Computed values

Crystal & Space group & Method & Result & observed \\
\hline
tetragonal Hf$_{3}$Ag$_{4}$ & I4/mmm & r2SCAN meta-GGA & shear modulus μ 54.7 GPa; E 144 GPa; Poisson ratio (ν) 0.32; ρ$_{calc}$ 12.1 g/cm3; bulk modulus 130 GPa; A^U 1.6 & - \\
rhombohedral Mn$_{2}$Pd$_{4}$InSb & R$\bar{3}$m & r2SCAN meta-GGA & shear modulus μ 29.2 GPa; E 81.6 GPa; Poisson ratio (ν) 0.40; ρ$_{calc}$ 9.78 g/cm3; bulk modulus 135 GPa; A^U 8.7 & - \\
tetragonal SrFe$_{2}$C$_{2}$ & I4/mmm & r2SCAN meta-GGA & shear modulus μ 68.3 GPa; E 168 GPa; Poisson ratio (ν) 0.23; ρ$_{calc}$ 5.71 g/cm3; bulk modulus 102 GPa; A^U 1.8 & - \\
tetragonal La$_{2}$RhZn$_{3}$Ga$_{4}$ & P$\bar{4}$m2 & r2SCAN meta-GGA & shear modulus μ 37.2 GPa; E 97.9 GPa; Poisson ratio (ν) 0.31; ρ$_{calc}$ 7.35 g/cm3; bulk modulus 87.7 GPa; A^U 0.27 & - \\
rhombohedral Y$_{8}$CAs$_{3}$Te$_{4}$ & R$\bar{3}$m & r2SCAN+rVV10 & shear modulus μ 51.4 GPa; E 127 GPa; Poisson ratio (ν) 0.23; ρ$_{calc}$ 5.92 g/cm3; bulk modulus 78.5 GPa; A^U 0.55 & - \\
tetragonal MgPdPtZn & I$\bar{4}$m2 & r2SCAN meta-GGA & shear modulus μ 60.6 GPa; E 160 GPa; Poisson ratio (ν) 0.32; ρ$_{calc}$ 11.1 g/cm3; bulk modulus 147 GPa; A^U 1.1 & - \\
orthorhombic Mg$_{2}$MnO$_{4}$ & Cmmm & r2SCAN+U & shear modulus μ 95.4 GPa; E 231 GPa; Poisson ratio (ν) 0.21; ρ$_{calc}$ 3.86 g/cm3; bulk modulus 132 GPa; A^U 0.28 & Mg2MnO4 (Fd-3m): density 3630 kg/m³ \\
monoclinic NaC$_{2}$O$_{3}$N$_{2}$H$_{3}$ & P2$_{1}$/m & r2SCAN meta-GGA & shear modulus μ 15.8 GPa; E 40.7 GPa; Poisson ratio (ν) 0.29; ρ$_{calc}$ 1.91 g/cm3; bulk modulus 24.3 GPa; A^U 5.0 & - \\
ilmenite-type CaSnO$_{3}$ & - & r2SCAN meta-GGA & shear modulus μ 61.5 GPa; E 161 GPa; Poisson ratio (ν) 0.31; ρ$_{calc}$ 5.14 g/cm3; bulk modulus 134 GPa; A^U 0.41 & CaSnO3 (Pnma): shear modulus 89.3 GPa (powder, ultrasonic interferometry), bulk modulus 166 GPa (powder, ultrasonic interferometry); CaSnO3 (perovskite type, Pnma): density 5.572 g/cm³ (X-ray cell volume) \\
n = 2 Ruddlesden–Popper Sr$_{3}$Ti$_{2}$O$_{7}$ & - & r2SCAN meta-GGA & shear modulus μ 93 GPa; E 232 GPa & - \\
tetragonal Mg$_{3}$AgAu$_{2}$ & P4/mmm & r2SCAN meta-GGA & shear modulus μ 34.0 GPa; E 89.8 GPa; Poisson ratio (ν) 0.32; ρ$_{calc}$ 9.01 g/cm3; bulk modulus 84.0 GPa; A^U 2.2 & - \\
Ge1 K1 S3 Y1 & Pnma & r2SCAN+rVV10 & shear modulus μ 19 GPa; E 48 GPa & - \\
monoclinic FeAsTe & P2$_{1}$/c & DFT (PBEsol) & shear modulus μ 101.1 GPa; E 241 GPa & - \\
monoclinic CsFeO$_{2}$ & P2$_{1}$/c & r2SCAN+U & shear modulus μ 20 GPa; E 52 GPa & - \\
tetragonal SrBePF & P4/nmm & r2SCAN meta-GGA & shear modulus μ 46.5 GPa; E 115 GPa; Poisson ratio (ν) 0.24; ρ$_{calc}$ 3.73 g/cm3; bulk modulus 73.4 GPa; A^U 0.14 & - \\
tetragonal Mg$_{2}$CrIr$_{5}$B$_{2}$ & P4/mbm & r2SCAN meta-GGA & shear modulus μ 118 GPa; E 302 GPa; Poisson ratio (ν) 0.28; ρ$_{calc}$ 13.9 g/cm3; bulk modulus 232 GPa; A^U 0.15 & - \\